Calculated properties

formula & symmetry & case & experimental value & theory & remark & result \\
\hline
Ba2Au6ZnAl & R-3m & - & - & DFT (r2SCAN) & - & unsigned quadrupole coupling constant (QCC) of Zn 18.7 MHz; highest-frequency Zn NQR line 5.60 MHz; V$_{zz}$(Al) 2.33 ×10²¹ V/m²; EFG asymmetry (Al) 0.00; unsigned quadrupole coupling constant (QCC) of Al 8.25 MHz; highest-frequency Al NQR line 2.47 MHz \\
monoclinic PbTl$_2$GeCl$_6$ & C2/m & - & - & r2SCAN+rVV10 & - & electron effective mass at 2° from the c axis 0.30 m0; electron effective mass along b 0.36 m0; effective mass of electrons at an angle of 2° to the normal of the (100) plane 1.4 m0 \\
Ba2InPO6 & Fm-3m & +0.75% biaxial strain in the (001) plane & - & hybrid DFT (HSE06) & without LO-TO splitting & ω$_{max}$(Γ) 761 1/cm \\
orthorhombic CuGd$_2$RbSe$_4$ & Cmcm & - & - & r2SCAN+rVV10 & without LO-TO splitting & ω$_{max}$(Γ) 209 1/cm \\
monoclinic Ag$_2$CoY$_8$ & C2/m & - & - & DFT-PBEsol & - & atomic volume 25.5 Å^3/atom \\
tetragonal La$_2$SF$_4$ & P4$_2$/mnm & - & - & DFT (r2SCAN) & - & computed E$_{gap}$ 4.16 eV \\
trigonal PdK$_2$C$_2$ & P-3m1 & - & - & r2SCAN + spin-orbit coupling & - & electrical conductivity per relaxation time σ/τ of the undoped material at 900 K 0.0028 ×10¹⁸ per Ω m s \\
InPuO4 & Cmmm & - & - & DFT (r2SCAN) & - & ΔE$_{hull}$ 60 meV/atom; crystal binding energy relative to isolated atoms 5.34 eV per atom; theoretical density 8.56 g/cm^3; formation energy with SOC -2.564 eV per atom \\
monoclinic AlKSb & C2/m & - & - & hybrid DFT (HSE06) & - & computed E$_{gap}$ 0.90 eV \\
hexagonal Nb$_3$Bi$_2$S$_6$ & P6$_3$/mcm & - & - & hybrid DFT (HSE06) & - & bandgap calculated with spin–orbit coupling (SOC) 0.00 eV \\
RbCr2HfO8 & C2/m & - & - & r2SCAN+U & - & saturation magnetisation μ_0M_s 0.055 T; spin polarization ratio at the Fermi level 100 % \\
tetragonal GaCo$_4$Pt$_4$ & I4/mmm & - & - & MACE-MPA-0 (machine-learned potential) & - & bulk elastic modulus 214 GPa \\
monoclinic NiPSe$_3$ & C2/m & - & - & r2SCAN+rVV10 & without scattering by spins & r2SCAN-BTE κ$_l$ ∥ a at 300 K 11.21 W/m·K; lattice contribution to the thermal conductivity along b at 300 K (Boltzmann transport, r2SCAN meta-GGA) 10.36 W/m·K; lattice thermal conductivity along the c axis at 300 K (BTE, r2SCAN) 2.34 W/m·K; direction-averaged phonon thermal conductivity of the isotopically pure crystal at 300 K from the Boltzmann transport equation with r2SCAN 7.89 W/m·K; maximum over directions of the lattice thermal conductivity (LTC) at 300 K using r²SCAN with a dispersion correction 11.2 W/m·K \\
chalcopyrite ZnGeP$_2$ & - & substitutional C impurity at the P site, at the allowed chemical potentials that minimize its formation energy & - & r2SCAN with HSE06 band edges & - & defect formation energy ΔH$_D$,q (q = 0, E$_F$ = E$_V$) 2.69 eV; defect formation energy ΔH$_D$,q (q = -1, E$_F$ = E$_V$) 2.72 eV \\
orthorhombic In$_3$IrRh$_2$ & Cmmm & - & - & DFT (r2SCAN) & - & electronic DOS at the Fermi energy 0.55 per eV per atom \\
orthorhombic AuO$_2$F & C222$_1$ & - & - & r2SCAN+rVV10 & - & bulk elastic modulus 45 GPa \\
double-layer NbOI$_2$ & - & - & - & r2SCAN+rVV10 & this method failed a lab check: normal stiffness & normal stiffness K$_n$ 39.1 GPa/nm \\
monoclinic BiSc$_2$SbTe$_6$ & Cm & - & - & rVV10 & - & harmonic mean of the directional hole effective masses 0.477 m0; shear modulus (VRH average) 20.04 GPa; Young's modulus (Voigt–Reuss–Hill average) 50.37 GPa; Poisson's ratio from the Hill-averaged bulk and shear moduli 0.257 \\
monoclinic MoDyO$_4$Cl & C2/m & H at an interstitial site & - & r2SCAN with HSE06 band edges & - & N$_{unpaired}$ (q = +1) 0.00; N$_{unpaired}$ (q = 0) 1; N$_{unpaired}$ (q = -1) 0.00 \\
monoclinic KTh$_2$P$_3$O$_{12}$ & C2/c & - & - & r2SCAN shifted to the HSE06 gap & - & optical absorption edge at 1 μm⁻¹ (direct transitions only) 7.16 eV; computed E$_{onset}$ − E$_g$ 0.15 eV; optical absorption edge at 10 μm⁻¹ (direct transitions only) 7.45 eV; direct optical absorption coefficient α at λ = 589 nm 0.00 per μm; ideal solar cell efficiency for a 0.5 μm thick absorber with direct absorption only 0.0 % \\
monoclinic AlFeY$_4$ & C2/m & - & - & DFT (r2SCAN) & - & bulk elastic modulus 48 GPa \\
triclinic C$_4$H$_5$N$_3$Se & P-1 & pressure: 3 GPa & - & r2SCAN+D3(BJ) & - & atomic volume 9.3 Å^3/atom \\
tetragonal ZrS & P4/nmm & - & volume = 19.88 Å³/atom (diffraction) & MS0 & - & atomic volume 18.1 Å^3/atom \\
orthorhombic TiY$_4$Si$_2$O$_9$F$_6$ & Cmcm & - & - & DFT (r2SCAN) & - & elastic stiffness C44 54.4 GPa; elastic stiffness C55 33.9 GPa; elastic stiffness C66 57.4 GPa \\